Simulation summary

L21 DyAg2In
functional: DFT (r2SCAN)
V/N: 20.8 Å3/atom
experiment: volume = 20.62 Å³/atom (diffraction)

AgBC4N4 (P-43m, No. 215), (001) biaxial strain, ε = +1.6%
functional: DFT (LDA)
V/N: 17.9 Å3/atom

ThCr2Si2-type LaCo2Si2
functional: r²SCAN+rVV10
V/N: 15.9 Å3/atom
experiment: volume = 16.27 Å³/atom (diffraction)

SrCu(TeO3)2 (C2/c, No. 15)
functional: r²SCAN+U
V/N: 16.6 Å3/atom
experiment: SrCu(TeO3)2 (P4132): volume = 16.17 Å³/atom (diffraction)

SrCeAlS4 (P21/m, No. 11)
functional: DFT (r2SCAN)
V/N: 24.5 Å3/atom

Li3As11 (Cm)
functional: DFT (r2SCAN)
V/N: 24.9 Å3/atom

K2PtSe2 (Immm, No. 71)
functional: r²SCAN+rVV10
V/N: 26.4 Å3/atom

AgAu (P4/mmm, No. 123), superlattice with 3/3 periodicity
functional: EAM (force field)
V/N: 17.3 Å3/atom